compound, symmetry, case, theory, remark, result, measured
sphalerite zinc selenide, -, +1% biaxial strain in the (111) plane, PBE, -, lowest zone-centre optic mode frequency (negative when imaginary) 188.3 cm^-1, -
copper indium sulfide, R-3m, -, PBE, -, lowest zone-centre optic mode frequency (negative when imaginary) 73.69 cm^-1, -
Nb2AsP, P-6m2, -, r2SCAN, -, lowest zone-centre optic mode frequency (negative when imaginary) 206.0 cm^-1, -
AgCuSb2, P-3m1, -, r2SCAN, -, lowest zone-centre optic mode frequency (negative when imaginary) 54.88 cm^-1, -
Al1 B3 N4, P-43m, -, PBEsol, -, "lowest zone-centre optic mode frequency (negative when imaginary) 454.7 cm^-1; mean κ_lat (T = 300 K) 136.1 W/(m K); isotopically pure lattice thermal conductivity κ_pure at room temperature, averaged over x, y and z 143.5 W/(m K)", -
Be1 Se1 Te1 Zn1, P3m1, +1.5% biaxial strain in the (0001) plane, PBEsol, -, "lowest zone-centre optic mode frequency (negative when imaginary) 58.55 cm^-1; mean κ_lat (T = 300 K) 18.64 W/(m K); κ_lat ⊥ c at room temperature 20.31 W/(m K); κph ∥ c at room temperature 15.30 W/(m K); isotopically pure lattice thermal conductivity κ_pure at room temperature, averaged over x, y and z 20.38 W/(m K)", -
wurtzite silicon carbide, -, -, EDIP (force field), -, lowest zone-centre optic mode frequency (negative when imaginary) 304.3 cm^-1, -
nickel disilicide, Fm-3m, at 2 GPa, GFN1-xTB (tight binding), -, lowest zone-centre optic mode frequency (negative when imaginary) 186.1 cm^-1, -
B1 scandium arsenide, -, +1.2% biaxial strain in the (001) plane, PBEsol, -, lowest zone-centre optic mode frequency (negative when imaginary) 230.9 cm^-1; ρph(300 K) in the ab plane 15.93 micro-ohm cm; phonon-limited electrical resistivity ρc at room temperature 14.45 micro-ohm cm; λ 0.121; mean free path le of conduction electrons at room temperature 26.41 nm, "unstrained ScAs (Fm-3m): resistivity 219 μΩ cm (powder, 300 K, four-lead)"
rock-salt hafnium nitride, Fm-3m, +3% biaxial strain in the (001) plane, PBE, -, lowest zone-centre optic mode frequency (negative when imaginary) 403.1 cm^-1, -
AlB2-type NbB2, P6/mmm, -, PBE, -, lowest zone-centre optic mode frequency (negative when imaginary) 418.8 cm^-1, -
N4 Nb1 Ta2 Ti1, I-4m2, -, PET-OMAD-S (machine-learned potential), -, lowest zone-centre optic mode frequency (negative when imaginary) -226.4 cm^-1, -
ordered In0.5Al0.5Sb, P-4m2, -2.25% biaxial strain in the (001) plane, PBEsol, -, "lowest zone-centre optic mode frequency (negative when imaginary) 41.38 cm^-1; mean κ_lat (T = 300 K) 11.84 W/(m K); κ_lat ⊥ c at room temperature 12.50 W/(m K); κph ∥ c at room temperature 10.52 W/(m K); isotopically pure lattice thermal conductivity κ_pure at room temperature, averaged over x, y and z 11.91 W/(m K)", -
2H-AlAuO2, P63/mmc, -, PBEsol, -, "lowest zone-centre optic mode frequency (negative when imaginary) 57.65 cm^-1; mean κ_lat (T = 300 K) 37.15 W/(m K); κ_lat ⊥ c at room temperature 39.47 W/(m K); κph ∥ c at room temperature 32.51 W/(m K); isotopically pure lattice thermal conductivity κ_pure at room temperature, averaged over x, y and z 37.19 W/(m K)", -
Al1 Ir1 Ni1 Ta1, P4mm, -, SevenNet-0 (machine-learned potential), doubtful: it relaxed to a cell whose proportions differ from the given one's by over 8%, lowest zone-centre optic mode frequency (negative when imaginary) 67.18 cm^-1, -
divanadium carbide, P-3m1, -, PBE, -, lowest zone-centre optic mode frequency (negative when imaginary) 213.5 cm^-1, -